Compound	Symmetry	Case	Theory	Result	experiment
BaAg2Te2	P-3m1	-	r2SCAN+rVV10 shifted to the HSE06 gap	refractive index perpendicular to the c axis at 589 nm 3.32; n (E ∥ c, λ = 589 nm) 3.24	-
magnesium manganese iron oxide (Mg30MnFeO32)	Pmmm	300 K	r2SCAN+U	κ_lat (a axis) 28 W m⁻¹ K⁻¹; phonon thermal conductivity along b 27 W m⁻¹ K⁻¹; LTC along the c-axis 26 W m⁻¹ K⁻¹	-
Li10Co(AsO4)4	Pm	-	r2SCAN+U	shear modulus μ 36 GPa; modulus of elasticity 92 GPa	-
γ-germanium nitride	Fd-3m	under 5 GPa pressure	HSE06	computed minimum direct band gap 3.575 eV	-
AgAsO4Zn	I-4	(001) plane strained biaxially by +1.5%	PBEsol	low-frequency dielectric constant 9	-
CdTe (cadmium telluride)	R-3m	-	LDA	hole effective mass (harmonic mean over directions) 0.407 m_0; Voigt–Reuss–Hill shear modulus 14.01 GPa; Young's modulus E in the Hill approximation 36.61 GPa; C11 62.97 GPa; C12 30.56 GPa	CdTe (F-43m): hole mass = 0.72 mₑ (of the heavy hole), shear modulus = 14.2 GPa; CdTe (zincblende, F-43m): Young's modulus = 37 GPa
barium silver oxide (BaAg2O4)	I4_1/a	-	r2SCAN	maximum phonon frequency 636 cm^-1; ωLO,max at Γ 636 cm^-1; centroid of the phonon DOS 304 cm^-1; Debye temperature θD from the average phonon frequency 583 K; maximum phonon gap width Δω_max 83 cm^-1; energy of zero-point lattice vibrations 56.5 meV/atom	-
Fe-Co-Ga compound FeCo6Ga	P-6m2	-	r2SCAN	dip position in the reflection spectrum 610 nm; R_min at the reflectivity dip 62 %	-
As2CsSe3	Pnma	v_As, Wyckoff position 4c at (0.49, 0.25, 0.78)	r2SCAN+rVV10 with HSE06 band edges	zero-phonon line energy E_ZPL for capture of a hole by the defect with charge -3 1.34 eV; relaxation energy for hole capture in charge state -3 0.53 eV; average vibrational quantum for hole capture by a center of charge -3 8 meV; lower bound on the HR factor for hole capture at charge -3 65.7; classical hole capture barrier from the configuration coordinate diagram (initial charge -3) 0.31 eV; vertical emission energy for radiative hole capture by the -3 state 0.81 eV	-
AuInSTe	I2_12_12_1	-	MACE-MPA-0+D3(BJ) (machine-learned potential)	ΔHf -0.2 eV per atom	-
Mg(BF4)F	C2/c	-	r2SCAN shifted to the HSE06 gap	refractive index extrapolated to infinite wavelength 1.33; ε_inf 1.78; refractive index at 589 nm 1.34; long-wavelength refractive-index anisotropy 0.004; optical anisotropy Δn (589 nm) 0.004; Abbe number 150	-
Ag2SiSe3	Imm2	-	HSE06	computed energy gap 0.6 eV	-
FO4STl3	P-43m	-	PBEsol	softest optical mode frequency at q = 0 (negative if unstable) -45.59 cm^-1; average ε∞ 4.000; long-wavelength refractive index n∞ averaged over polarisation directions 2.000; optical birefringence (extraordinary minus ordinary) 0.000	-
Ni-Rh-Pt compound NiRh4Pt3	I4/mmm	-	r2SCAN with spin–orbit coupling	μ₀M_spin 0.42 T	-
magnesium nickel rhodium germanide (Mg2NiRhGe2)	Ibam	-	r2SCAN	abs(CQ) for Ni 5.46 MHz; max. NQR freq. (Ni) 2.73 MHz; rhodium electric field gradient (Vzz) -0.68 ×10²¹ V/m²; η of the EFG at Rh 0.67; germanium electric field gradient (Vzz) -4.11 ×10²¹ V/m²; η of the EFG at Ge 0.18	-
sodium gallium sulfide (Na3GaS3)	P2_1/c	300 K	r2SCAN	grain-interior phonon thermal conductivity parallel to a at 100 nm grain size 0.67 W m⁻¹ K⁻¹; intragrain lattice thermal conductivity along b for a grain size of 100 nm 0.70 W m⁻¹ K⁻¹; c-axis lattice thermal conductivity of a single 100 nm grain 0.68 W m⁻¹ K⁻¹	-